Calculated properties

compound, space group, case, method, remark, result, experimental value
Rb2CuVO4(110) surface, Pmn2_1, -, r²SCAN, -, surface ionization energy 3.91 eV, -
AgMg2InSe4, I-42m, "Va_In center, at the chemical potential limit most favorable to the defect", r2SCAN+rVV10 with HSE06 band edges, further charges may be stable, formation energy with Fermi level in mid gap 2.82 eV, -
(In2O3)0.628(Ga2O3)0.142(SiO2)0.23 glass, -, -, r2SCAN+rVV10, a learned potential made the glass, density 6.093 g/cm³; Young's modulus 101.072 GPa; mean coordination of the cations 5.261; mean bond length 2.064 Å; formation energy -1.997 eV/atom, -
BaSrMgSi2O7, P2_1, self-trapped electron polaron, r²SCAN, no self-trapped carrier was found, trapping energy 0.00 eV, -
AlTe, R-3m, -0.75% biaxial strain in the (0001) plane, PBEsol+D3, -, "energy relative to the unstrained cell 1.012 meV/atom; mean in-plane stress, positive in tension -0.633 GPa", -
AlN, R3m, under 7.5 GPa, GGA-PBEsol, -, lowest optical phonon at the zone centre (negative if imaginary) 135.9 cm⁻¹; mean lattice thermal conductivity at 300 K 245.9 W/(m K); lattice thermal conductivity across the c axis at 300 K 270.6 W/(m K); mean lattice thermal conductivity at 300 K with a single isotope of each element 246.2 W/(m K), "AlN (P63mc) at ambient pressure: thermal conductivity = 285 W/(m K) (295 K), thermal conductivity = 170 W/(m K) (packaging ceramic)"
Sc2Rh5SnSi2, P4/mbm, -, r²SCAN, -, reflectance (450 nm) 44 %; reflectance (550 nm) 48 %; reflectance (633 nm) 50 %; reflectance (650 nm) 50 %, -
C8H8O2Te2, P-1, +0.5% biaxial strain in the (001) plane, r2SCAN+D3(BJ), -, calculated band gap 0.33 eV, -
Na2GeBr2Cl2, Cmmm, -, HSE, -, formation energy -1.37 eV per atom, -
PbMg3TeSSe2, Cm, -, MS2, doubtful, hole mass (harmonic mean over directions) 0.914 m_e, -
C12H10MnN2O6, C2/c, -, r2SCAN+rVV10, -, nearest neighbours (H–O) 0.98 Å; nearest neighbours (H–C) 1.08 Å; nearest neighbours (C–O) 1.26 Å; nearest neighbours (N–C) 1.33 Å; nearest neighbours (C–C) 1.38 Å; nearest neighbours (Mn–O) 2.13 Å, -
CaInB2O6, R-3, "Si_In center, 1/4 substitution", HSE, -, substitution energy -4.78 eV, -
beta-Mg2SiO4, -, Mg_Si center, r2SCAN with HSE06 band edges, further charges may be stable, emission width at 300 K (electron capture at charge -1) 0.78 eV, -
Zr3Mn8Al, P3m1, -, r²SCAN, "metallic, and in good metals electrons carry most of the heat", bulk over shear modulus 1.16; longitudinal sound speed 5.07 km/s; transverse sound speed 3.21 km/s; mean sound speed 3.53 km/s; Debye temperature 419 K; minimum lattice thermal conductivity 1.0 W/(m K), -
K2PtP2, Cmcm, -, r2SCAN+rVV10, -, mean Bader charge (K) 0.78 e; mean Bader charge (Pt) -0.46 e; mean Bader charge (P) -0.55 e, -
AgZn3InS5, P1, self-trapped electron polaron, r²SCAN, no self-trapped carrier was found, trapping energy 0.00 eV, -
Ca3SnTe4, P4/mmm, "Va_Te center, 1d site at (0.5, 0.5, 0.5)", r2SCAN+rVV10 with HSE06 band edges, -, emission width at 300 K (hole capture at charge -1) 0.33 eV, -
Ba3Au3P2, Cmcm, -, r2SCAN+rVV10, -, interband ε2 (0.5 eV) 5.6; interband ε2 (0.75 eV) 6.4; interband ε2 (1 eV) 4.7; interband ε2 (1.25 eV) 9.8; interband ε2 (1.5 eV) 8.9; interband ε2 (2 eV) 14, -
NaAgZr2F11, P-1, -, r2SCAN and HSE06, -, static dielectric constant 7.9, -
Ag2Al, P4/nmm, "(100) surface, 10.0 Å film", r²SCAN, -, mean distance to the nearest neighbour 2.783 Å; distance between the film's outermost nuclei 8.406 Å; shortest distance between two atoms 2.746 Å, -
InGa4AlSb6, P3m1, -, HSE, -, calculated band gap 0.48 eV, -
AgCd2AlS4, I-42m, -, HSE, -, net magnetic moment 0.00 μB per atom, -
Pd8Bi2Te, C2/m, -, r²SCAN, -, absorption of a small sphere in water (400 to 700 nm) 18 μm²/μm³; absorption of a small sphere in water (700 to 1350 nm) 5.1 μm²/μm³, -
Sr2Ir2AlSi, P4mm, -, r²SCAN, -, field gradient Vzz (Al) 0.71 ×10²¹ V/m²; field gradient's asymmetry (Al) 0.00; quadrupole coupling size (Al) 2.50 MHz; highest NQR line (Al) 0.750 MHz; field gradient Vzz (Si) 1.11 ×10²¹ V/m²; field gradient's asymmetry (Si) 0.00, -
W2MnB2, P4/mbm, -, r²SCAN, -, volume 10.6 Å³ per atom, volume = 10.58 Å³/atom (diffraction)
cubic Laves phase ScNi2, -, -, optB86b-vdW, -, formation energy -0.55 eV per atom, formation enthalpy = -129 kJ/mol (by direct synthesis calorimetry)
CuRhSnS4, Imma, -, r²SCAN, -, electron mass (along b) 0.45 m_e; electron mass (along a) 0.50 m_e; electron mass (along c) 0.53 m_e, -
Mg3Rh2Ga2, R-3m, -, r²SCAN, -, reflectance (450 nm) 47 %; reflectance (550 nm) 52 %; reflectance (633 nm) 53 %; reflectance (650 nm) 54 %, -
Ba2Cu2TeSeF2, P4mm, -, r²SCAN, -, field gradient Vzz (Se) -4.88 ×10²¹ V/m²; field gradient's asymmetry (Se) 0.00; field gradient Vzz (F) 0.58 ×10²¹ V/m²; field gradient's asymmetry (F) 0.35, -
TaCrMnGa, F-43m, -, r²SCAN, -, permittivity at 633 nm (ε1) 22; permittivity at 633 nm (ε2) 22, -
ErYO2(OH)2, Pm, -, r²SCAN, -, nearest neighbours (O–H) 0.96 Å; nearest neighbours (Er–O) 2.24 Å; nearest neighbours (Y–O) 2.26 Å, -
AuCu3-type YPd3, -, -, r²SCAN, -, bulk modulus 138 GPa, -